| compound | space group | method | heat capacity at constant pressure at 300 K by r2SCAN [J/(mol K)] | lab value |
|---|---|---|---|---|
| orthorhombic-I HfO$_{2}$ | - | r²SCAN, quasi-harmonic to first order, at constant pressure, with the electrons' part, if any | 57.3 | HfO2 (P21/c): heat capacity 60.3 J/(mol K) (298.15 K, evaluated compilation) |
| HfNb$_{3}$C$_{4}$ | R$\bar{3}$m, no. 166 | r²SCAN, quasi-harmonic to first order, at constant pressure, with the electrons' part, if any | 152.8 | - |
| AlB2-type GdB$_{2}$ | - | r²SCAN, quasi-harmonic to first order, at constant pressure, with the electrons' part, if any | 57.3 | - |
| Al$_{2}$Sn$_{4}$O$_{11}$ | P$\bar{1}$, no. 2 | r²SCAN+rVV10, quasi-harmonic to first order, at constant pressure, with the electrons' part, if any | 303 | - |
| CaPt$_{3}$O$_{6}$ | Cmmm, no. 65 | r²SCAN, quasi-harmonic to first order, at constant pressure, with the electrons' part, if any | 185 | - |
| AuGe$_{2}$ | Pbca, no. 61 | r²SCAN, quasi-harmonic to first order, at constant pressure, with the electrons' part, if any | 74.1 | - |
| La$_{3}$In$_{5}$O$_{12}$ | Ia$\bar{3}$d, no. 230 | r²SCAN, quasi-harmonic to first order, at constant pressure, with the electrons' part, if any | 414 | - |
| sodalite-type Mg$_{4}$P$_{6}$N$_{12}$S | - | r²SCAN, quasi-harmonic to first order, at constant pressure, with the electrons' part, if any | 336 | - |